Simulation summary

Within HSE06, Tl2SiSe3 in P-1 is found to have a lattice parameter a of 7.115 angstrom, a b-axis length of 7.097 angstrom, a unit-cell parameter c of 8.842 angstrom, a calculated density of 5.934 g cm⁻³, a mean distance to the closest neighbouring atom of 2.548 angstrom and a shortest Si–neighbor distance in the first coordination shell of 2.233 angstrom. As measured, Tl2SiSe3 (P-1) has a = 6.875, b = 6.866, c = 8.731 Å (X-ray diffraction, on the paper's own axes) and a density of 6.49 g/cm³ (triclinic, X-ray density).
GaB4As4Sb in Imm2, no. 44 was studied in PET-MAD-S 1.6 (machine-learned potential), where its lowest optical-branch frequency at the BZ center (negative for an imaginary mode) equals 85.33 1/cm.
Within PBE0, a Ga–Mg defect pair (Ga_Al–Mg_Al) in theta-Al2O3 in C2/m, no. 12 is found to have a complex binding energy (> 0 is attractive) for Ga_Al⁰ + Mg_Al⁺ ⇌ (Ga_Al–Mg_Al)⁺ of -0.01 eV, a complex binding energy (> 0 is attractive) for Ga_Al⁰ + Mg_Al⁰ ⇌ (Ga_Al–Mg_Al)⁰ of -0.01 eV and a complex binding energy (> 0 is attractive) for Ga_Al⁰ + Mg_Al⁻ ⇌ (Ga_Al–Mg_Al)⁻ of -0.01 eV.
NaMnSe2O8 in C2/m, no. 12 was studied in HSE06, where its theoretical E_gap equals 2.93 eV.
Within r²SCAN+U, MoGa2ScO6 in C2/c, no. 15 is found to have a mean Sc on-site force constant of 258 N/m, a mean Ga on-site force constant of 358 N/m, a mean Mo on-site force constant of 357 N/m and a mean O on-site force constant of 236 N/m.
Zn3CoLa4 in P4/mmm, no. 123 was studied in r2SCAN, where its average La Bader charge equals 1.12 e, its average Co Bader charge equals -1.23 e and its average Zn Bader charge equals -1.08 e.
LaNaFr2Br6 in Fm-3m, no. 225 was studied in r²SCAN+rVV10, where its number of electrons in occupied 5d states per La atom equals 1.7, its number of electrons in occupied 4f states per La atom equals 0.2, its normalized first moment of the occupied La 4f projected density of states about the VBM equals -0.59 eV, its number of electrons in occupied 4p states per Br atom equals 5.6 and its normalized first moment of the occupied Br 4p projected density of states about the VBM equals -0.93 eV.
Within r²SCAN+rVV10, the AlN (10−10)–K (110) interface is found to have an interlayer distance at the interface of 2.41 angstrom.
Within r²SCAN with HSE06 band edges, an In antisite on the Mo site in Mo3InLiO8 in P3m1, no. 156 (growth conditions giving the lowest defect formation energy) (remark: further charges may be stable) is found to have a ΔEf(q = +1) with the Fermi energy at the VBM of 1.27 eV, a ΔEf(q = 0) with the Fermi energy at the VBM of 2.44 eV and a ΔEf(q = -1) with the Fermi energy at the VBM of 4.45 eV.
KLiO in Pnma was studied in r2SCAN, where its abs(CQ) for Li equals 0.534 MHz, its Li NQR frequency ν_NQR (highest line) equals 0.278 MHz, its main component Vzz of the EFG tensor at O equals 3.28 ×10²¹ V/m², its quadrupole asymmetry parameter for oxygen equals 0.20, its abs(CQ) for O equals 2.03 MHz and its O NQR frequency ν_NQR (highest line) equals 0.604 MHz.
Within r2SCAN, NiZr2C in Cmcm, no. 63 is found to have an interband ε2 averaged over 800–2500 nm of 22.
K3Ge(OH)S3·H2O in P-1, no. 2 was studied in r2SCAN, where its ∂Eg/∂p equals 185 meV/GPa, its theoretical volumetric deformation potential of the energy gap equals -3.52 eV, its theoretical dE_g^dir/d ln V equals -3.83 eV and its modulus of hydrostatic compression equals 19.0 GPa.
Within r²SCAN with HSE06 band edges, Mo on Bi's site in Bi14Mo5O36 in C2 (site 4c at 0.24 0.0 0.81, in the growth that favours it most) (remark: further charges may be stable) is found to have a ΔEf(q = -3) with the Fermi energy at the VBM of 12.91 eV.
F on O's site next to F on O's site in wurtzite BeO in P63mc was studied in PBE0, where its metastable (0/−) CTL above the VBM equals 8.61 eV and its metastable (−/2−) CTL above the VBM equals 8.61 eV.
Within r2SCAN, InNb4C2Se in P-6m2, no. 187 is found to have a DOS near EF (about ±0.2 eV) of 0.397 states/eV per atom.
Within PBEsol, Cr on the Ge site in ilmenite-type ZnGeO3 in R-3, no. 148 (1-in-8 replacement) is found to have a cell spin magnetic moment of 2 μ_B and a largest local spin magnetic moment μ_spin of 1.965 μ_B.
Y5ZrRu6 in Immm was studied in r2SCAN, where its C44 equals 43.0 GPa, its C55 equals 81.8 GPa and its C66 equals 42.8 GPa.
F on the Te site in CaBa2Te3 in P-3m1, no. 164 (2d position, fractional coordinates 1/3, 2/3, 0.86, growth conditions that best promote this defect) was studied in r²SCAN+rVV10 with HSE06 band edges, where its formation energy with the Fermi level at midgap equals 0.43 eV.
Zr2Y3N4 in P-3m1, no. 164 was studied in r²SCAN+rVV10, where its modulus of rigidity equals 76.8 GPa, its Young's modulus equals 197 GPa, its Poisson coefficient equals 0.29, its calculated density equals 6.17 g cm⁻³, its modulus of hydrostatic compression equals 153 GPa and its elastic anisotropy index Aᵁ equals 2.1.
Within r2SCAN, IrCo2ScB in P4/mmm, no. 123 is found to have a magnitude of the Co spin magnetic moment with spin-orbit coupling of 1.24 μ_B.
Within r2SCAN, Sn3Zn4CdSr2 in P-4m2, no. 115 is found to have a mean atomic volume of 23.7 Å³/atom.
Within r2SCAN, NiSc2S in Cmcm, no. 63 is found to have a plasma frequency ωp of 3.29 eV, a root-mean-square Fermi velocity of 3.05 ×10⁵ m/s, a bulk resistivity × electron mean free path of 15.4 ×10⁻¹⁶ Ω m², a minimum plasma frequency of 1.54 eV, a largest principal value of ωp of 4.01 eV and a resistivity–mean free path product along the best axis of 11.2 ×10⁻¹⁶ Ω m².
UCuKSe4 in P2_1/m, no. 11 was studied in r²SCAN+rVV10, where its magnitude of the U spin magnetic moment with spin-orbit coupling equals 1.50 μ_B.
Within r2SCAN, ZnMg2O3 in P-6m2, no. 187 (biaxial ε∥ = +2%, (0001) plane) is found to have a relative change in the (0001) interplanar spacing of -1.491 %.
Within r²SCAN+U, CuFeO(PO4) in Pnma (at 600 K) is found to have a lattice contribution to the thermal conductivity parallel to a of 1.8 W m-1 K-1, a lattice thermal conductivity along [010] of 3.4 W m-1 K-1 and a c-axis lattice thermal conductivity of 2.8 W m-1 K-1.
Cr5V5P6 in Amm2, no. 38 was studied in r2SCAN, where its V–P nearest-neighbor distance equals 2.32 angstrom, its Cr–P nearest-neighbor distance equals 2.33 angstrom and its Cr–Cr nearest-neighbor distance equals 2.39 angstrom.
Mo2CuO7 in P2/c, no. 13 was studied in r²SCAN+U, where its mean atomic volume equals 15.3 Å³/atom.
Sc3RhIn2 in Cmmm was studied in r2SCAN, where its main component Vzz of the EFG tensor at Rh equals -2.72 ×10²¹ V/m² and its quadrupole asymmetry parameter for rhodium equals 0.25.
Within r2SCAN, Mg6LaGe2 in P4/mmm, no. 123 is found to have a mean atomic volume of 22.4 Å³/atom.
CaLa2Ir9 in R-3m was studied in r2SCAN, where its DOS(EF) equals 0.75 per eV per atom.
K2C2 in I41/acd was studied in HSE06, where its theoretical E_gap equals 4.52 eV.
Th(C2O4)2·2H2O in C2/c, no. 15 was studied in r²SCAN+rVV10 shifted to the HSE06 gap, where its refractive index n at 7° from [100] (λ = 589 nm) equals 1.58, its refractive index at 589 nm for light polarized along b equals 1.70 and its 589 nm index of refraction with vibration direction nearly normal to (001) equals 1.76.